Computed values

## BaNiF4 (Cmc21)
r2SCAN+U results
magnetic moment: 0.00 μB/atom

## AlB2-type HfB2 (P6/mmm)
DFT (r2SCAN) results
resistivity at 300 K: 5.0 μΩ cm
experiment: resistivity 10 μΩ cm

## O3-type sodium chromite
r2SCAN+U+rVV10 results
volume: 10.1 Å³/atom

## ordered ZrMo0.5W0.5Ge2Si2 (Pmc2_1), (2+2) SL
DFT (r2SCAN) results
formation energy: -0.19 eV/atom

## LaNi3Zn2 (P6/mmm)
DFT-PBEsol results
magnetic moment: 0.00 μB/atom

## Pd3Bi2S2 (C2/m)
r2SCAN+rVV10 results
highest plasma frequency: 4.12 eV
ratio of the highest to the middle plasma frequency: 1.1

## Sn4InRb3 (Cmcm)
DFT (r2SCAN) results
formation energy: -0.27 eV/atom

## TbLiTe2 (I4_1/amd)
hybrid DFT (HSE06) results
remark: 4f levels left out
calculated least direct gap: 1.48 eV

## NiCo2S4 (nickel cobalt sulfide) (Imma)
DFT-PBEsol results
magnetic moment: 0.00 μB/atom

## Y3CaH5 (P4/nmm), spin polarization neglected
DFT-PBE results
formation energy: -0.57 eV/atom

## MnO2 (manganese dioxide) (Pbcn)
r2SCAN+U results
largest atomic moment: 2.51 μB
magnetisation: 0.00 T
lead of parallel spins over the best other order: -13 meV per magnetic atom
experiment: MnO2 (rutile, P42/mnm): ordered moment 2.34 μB (for Mn, neutron scattering)

## B4PN3, isolated sheet
DFT-PBE results
electron affinity: 2.43 eV

## AgK2P (Cmcm)
DFT (LDA) results
volume: 25.8 Å³/atom
experiment: volume 28.14 Å³/atom (diffraction)

## Nb2PuSi2Sb2 (I4/mmm)
DFT-PBE results
magnetic moment: 0.83 μB/atom

## NiLuSi2 (Immm)
DFT (r2SCAN) results
density: 7.80 g/cm³
energy above competing phases: 53 meV/atom
cohesive energy: 5.34 eV/atom
states at Fermi level: 0.33 per eV per atom

## ordered Ta0.5Nb0.5Ge (P-6m2)
PET-MAD-S 1.6 (machine-learned potential) results
volume: 21.8 Å³/atom

## C3HS2Cl3 (P-1)
r2SCAN+D4 results
density: 2.01 g/cm³
energy above competing phases: 178 meV/atom

## Al2HfB6 (P6/mmm)
DFT-PBEsol results
density: 6.16 g/cm³
states at Fermi level: 0.20 per eV per atom

## ordered Hg0.5Cd0.5 (P4/mmm)
DFT (r2SCAN) results
formation energy: 0.01 eV/atom
experiment: CdHg (β): formation enthalpy -8.7 kJ/mol, or -0.0451 eV/atom (298 K, relative to liquid Hg)

## GaSeI (Pmn2_1)
HSE06+D3 results
formation energy: -0.64 eV/atom

## monoclinic GaInO3 (C2/m), +1.6% equibiaxial strain in (001)
DFT-PBEsol results
electron effective mass: 0.20 m_e

## TaHfLuO6 (Pc)
DFT (r2SCAN) results
volume: 11.7 Å³/atom

## ordered Na0.5Li0.5Cl (P4/mmm)
r2SCAN+rVV10, harmonic results
lowest optical phonon at Γ (negative if imaginary) by r2SCAN: 76 cm⁻¹
highest phonon at Γ without the LO shift by r2SCAN: 255 cm⁻¹
lowest phonon among the waves that double the cell (negative if imaginary) by r2SCAN: 49 cm⁻¹
most imaginary phonon (negative, or 0 if there is none) by r2SCAN: 0 cm⁻¹
top of the phonon spectrum by r2SCAN: 331 cm⁻¹
mean phonon frequency by r2SCAN: 163 cm⁻¹

## GaBAs2 (P-4m2), -2.4% equibiaxial strain in (001)
MACE-MPA-0 (machine-learned potential) results
energy relative to the unstrained cell: 7.079 meV/atom
mean in-plane stress, positive in tension: -2.497 GPa

## zinc-blende ZnS (F-43m)
DFT-PBEsol results
hole mass (harmonic mean over directions): 0.355 m_e
shear modulus (Hill average): 34.55 GPa
Young's modulus (Hill average): 90.60 GPa
elastic constant C11: 107.9 GPa
elastic constant C12: 66.10 GPa
experiment: hole mass 0.59 m_e (zincblende, 300 K), shear modulus 33 GPa (cubic, polycrystal, 293 K, isotropic average from single-crystal data), Young's modulus 74.5 GPa (Cleartran), C11 101 GPa (zincblende, single crystal, 298 K), C12 65 GPa (sphalerite, single crystal, 298 K)

## RuMnBaH6 (Fdd2)
DFT (r2SCAN) results
largest atomic moment: 3.60 μB
magnetisation: 0.00 T
lead of parallel spins over the best other order: -27 meV per magnetic atom

## LiBF4 (lithium fluoroborate) (Cmcm)
DFT (r2SCAN) results
remark: without LO-TO splitting
highest zone-center phonon: 1112 cm-1

## Co2TlSe2 (I4/mmm)
DFT-PBEsol results
remark: the magnetic order is undecided
magnetic moment: 0.00 μB/atom

## Sn2Au (Fm-3m)
DFT-PBEsol results
density: 9.686 g/cm³
mean distance to the nearest neighbour: 2.892 Å
lattice constant a: 6.678 Å
mean distance from the Au site to its 8 nearest neighbours: 2.892 Å
experiment: Sn2Au (Pbca): density 10.168 g/cm³ (296.9 K, specific gravity of alloy at this composition)

## CsTlBa2I6 (R3)
DFT-PBE results
magnetic moment: 0.00 μB/atom

## Ti4NbO5 (C2/m)
DFT (r2SCAN) results
formation energy: -2.64 eV/atom

## Zn2P2Se6 (zinc phosphorus triselenide) (P-31m)
rev-vdW-DF2 results
volume: 22.9 Å³/atom